formula; space group; system; method; remark; result; experimental value
orthorhombic SrCa3; #25; -; r²SCAN; -; "hull distance 0.0 meV per atom; cohesive energy 2.02 eV/atom; Fermi-level density of states 0.46 per eV per atom; band value of the electronic specific heat coefficient 4.36 mJ/(mol K²); density ρ 1.86 g/cc"; -
trigonal HfNbSnS6; #149; -; PBEsol+DMFT; -; linear specific heat coefficient γ 5.220 mJ/(mol K²); -
trigonal NbW3S3Se5; #156; -; PBEsol+DMFT; -; linear specific heat coefficient γ 8.09 mJ/(mol K²); -
rhombohedral Cu3Ag; #166; -; r²SCAN; -; "hull distance 116 meV per atom; cohesive energy 3.52 eV/atom; Fermi-level density of states 0.28 per eV per atom; band value of the electronic specific heat coefficient 2.60 mJ/(mol K²); density ρ 9.48 g/cc"; -
hexagonal RhSn; #189; -; r2SCAN, harmonic; -; "band-edge frequency ratio f_upper/f_lower of the first phononic bandgap calculated with r2SCAN (1 if no gap exists) 1; zero-point energy (r2SCAN) 27.2 meV per atom; entropy of lattice vibrations at 298 K at the r2SCAN level 72.8 J/(mol K)"; -
tetragonal Ni4Pt4Cu; #139; -; PBEsol+DMFT; -; linear specific heat coefficient γ 75.843 mJ/(mol K²); -
CaRu2As2; I4/mmm; -; r²SCAN; -; "constant-volume heat capacity at 50 K 29.0 J/(mol K); constant-volume heat capacity at 100 K 73.0 J/(mol K); constant-volume heat capacity at 200 K 107.0 J/(mol K); constant-volume heat capacity at 298 K 116.0 J/(mol K); constant-volume heat capacity at 600 K 122.5 J/(mol K); constant-volume heat capacity at 1000 K 124.0 J/(mol K)"; -
PbZrO3; R3m; element: Zr; harmonic phonons in HSE06 (as a correction to r2SCAN's); -; "HSE06 ratio of the top to the bottom of the first phonon gap (1 if gapless) 1.1; vibrational zero-point energy (ZPE) with the HSE06 hybrid functional 52.4 meV per atom; HSE06 vibrational entropy S_vib at 298 K 135.0 J/(mol K); heat capacity at 298 K in the harmonic approximation (HSE06) 103.5 J/(mol K); Zr phonon band center from HSE06 227 1/cm; average force constant of zirconium (HSE06) 341 N/m"; -
Ba2MgAu3Ga4; P-4m2; -; r²SCAN; -; "hull distance 80 meV per atom; cohesive energy 3.30 eV/atom; Fermi-level density of states 0.57 per eV per atom; band value of the electronic specific heat coefficient 13.4 mJ/(mol K²); density ρ 8.34 g/cc; spin-orbit-corrected formation energy per atom -0.577 eV/atom"; -
50.4In2O3–49.6ZnO glass (mol%); -; -; r2SCAN+rVV10; a learned potential made the glass; "vibrational entropy (300 K) 2.78 k_B per atom; zero-point energy (ZPE) 58.6 meV per atom"; -
cubic Cr6SnP; #200; -; PBEsol+DMFT; -; linear specific heat coefficient γ 19.920 mJ/(mol K²); -
rhombohedral CrVSe3; #148; -; r²SCAN; -; "hull distance 53 meV per atom; cohesive energy 4.03 eV/atom; Fermi-level density of states 0.17 per eV per atom; band value of the electronic specific heat coefficient 2.05 mJ/(mol K²); density ρ 5.60 g/cc"; -
Chevrel-phase lanthanum molybdenum sulfide (LaMo6S8); -; -; r²SCAN; -; "vibrational entropy at 50 K 30 J/(mol K); vibrational entropy at 100 K 104 J/(mol K); vibrational entropy at 200 K 262 J/(mol K); vibrational entropy at 298 K 386 J/(mol K); vibrational entropy at 600 K 630 J/(mol K); vibrational entropy at 1000 K 818 J/(mol K)"; -
RuCo3Cu; R3m; (11-20) surface, 5.1 Å film; PBEsol+DMFT; -; linear specific heat coefficient γ 93.15 mJ/(mol K²); -
rhombohedral CeEuN2; #166; -; r²SCAN; -; "hull distance 0.0 meV per atom; cohesive energy 5.45 eV/atom; Fermi-level density of states 0.76 per eV per atom; band value of the electronic specific heat coefficient 7.20 mJ/(mol K²); density ρ 8.12 g/cc"; -
monoclinic Ti6Al2PN; #12; -; PBEsol+DMFT; -; linear specific heat coefficient γ 20.79 mJ/(mol K²); -
orthorhombic Zr2IrPd; #38; -; r²SCAN; -; "hull distance 18 meV per atom; cohesive energy 6.50 eV/atom; Fermi-level density of states 0.80 per eV per atom; band value of the electronic specific heat coefficient 7.56 mJ/(mol K²); density ρ 10.76 g/cc; spin-orbit-corrected formation energy per atom -0.840 eV/atom"; -
monoclinic gadolinium hafnate (Gd2Hf2O7); #12; -; r²SCAN; -; "constant-volume heat capacity at 50 K 48 J/(mol K); constant-volume heat capacity at 100 K 110 J/(mol K); constant-volume heat capacity at 200 K 182 J/(mol K); constant-volume heat capacity at 298 K 219 J/(mol K); constant-volume heat capacity at 600 K 256 J/(mol K); constant-volume heat capacity at 1000 K 267 J/(mol K)"; Gd2Hf2O7 (Fd-3m): heat capacity 224.2 J/(mol K) (298.15 K, adiabatic calorimetry)
Pd2Ni6N; -; thin film exposing the (111) face, ≈8-Å-thick layer, indices in the ordered crystal's lattice basis; PBEsol+DMFT; -; linear specific heat coefficient γ 66.402 mJ/(mol K²); -
monoclinic Ce5SmN6; #12; -; r²SCAN; -; "hull distance 1 meV per atom; Fermi-level density of states 0.87 per eV per atom; band value of the electronic specific heat coefficient 24.6 mJ/(mol K²); density ρ 7.93 g/cc; M_tot (excl. Sm 4f) 3.28 μB per formula unit"; -
tetragonal HfCo2SiB; #107; -; r²SCAN; -; "hull distance 68 meV per atom; cohesive energy 5.96 eV/atom; Fermi-level density of states 0.46 per eV per atom; band value of the electronic specific heat coefficient 5.45 mJ/(mol K²); density ρ 9.68 g/cc; spin-orbit-corrected formation energy per atom -0.626 eV/atom"; -
tetragonal Sc3NbRh4; #123; -; r²SCAN; -; "hull distance 60 meV per atom; cohesive energy 5.89 eV/atom; Fermi-level density of states 0.62 per eV per atom; band value of the electronic specific heat coefficient 11.68 mJ/(mol K²); density ρ 8.12 g/cc"; -
tetragonal Pt6AuAl; #123; -; r²SCAN; -; "hull distance 44 meV per atom; cohesive energy 5.47 eV/atom; Fermi-level density of states 1.01 per eV per atom; band value of the electronic specific heat coefficient 18.96 mJ/(mol K²); density ρ 18.96 g/cc; spin-orbit-corrected formation energy per atom -0.316 eV/atom"; -
cubic Be5Fe; #216; +3% uniaxial deformation along [001]; PBEsol+DMFT; -; linear specific heat coefficient γ 26.850 mJ/(mol K²); -
rhombohedral La2ON; #166; -; r²SCAN; -; "hull distance 0.0 meV per atom; cohesive energy 6.25 eV/atom; Fermi-level density of states 0.30 per eV per atom; band value of the electronic specific heat coefficient 2.84 mJ/(mol K²); density ρ 7.19 g/cc"; -
orthorhombic Tl2Pu2Cl7; #65; -; r2SCAN+U; -; "hull distance 36 meV per atom; Fermi-level density of states 0.71 per eV per atom; band value of the electronic specific heat coefficient 18.4 mJ/(mol K²); density ρ 5.60 g/cc; Fermi-level density of states g(E_F) in the presence of SOC 0.81 per eV per atom"; -
cubic ReNiSn; #215; P = 20 GPa; PBEsol+DMFT; -; linear specific heat coefficient γ 8.040 mJ/(mol K²); -
tetragonal RuCuAl2; #123; -; r²SCAN; -; "hull distance 35 meV per atom; cohesive energy 4.90 eV/atom; Fermi-level density of states 0.35 per eV per atom; band value of the electronic specific heat coefficient 3.28 mJ/(mol K²); density ρ 6.97 g/cc"; -
Ru3Te2; R32; -; PBEsol+DMFT; -; linear specific heat coefficient γ 26.375 mJ/(mol K²); -
Pb2AlSnS5; Cmc21; -; r²SCAN; -; "hull distance 55 meV per atom; cohesive energy 3.78 eV/atom; Fermi-level density of states 0.27 per eV per atom; band value of the electronic specific heat coefficient 5.76 mJ/(mol K²); density ρ 5.62 g/cc; spin-orbit-corrected formation energy per atom -0.692 eV/atom"; -
hexagonal Nb2Mo3N5; #187; -; PBEsol+DMFT; -; linear specific heat coefficient γ 12.07 mJ/(mol K²); -
hexagonal LaRhGe; #187; -; PBEsol+DMFT; doubtful: differences from other cells or methods may come from unequal k-meshes, smearings or other settings; linear specific heat coefficient γ 7.530 mJ/(mol K²); -